DFT results

[LDA] α-Mn₂O₃ in Ia3̄, cubic: volume = 9.7 Å³ per atom; vs lab value: volume 10.44 Å³/atom (diffraction)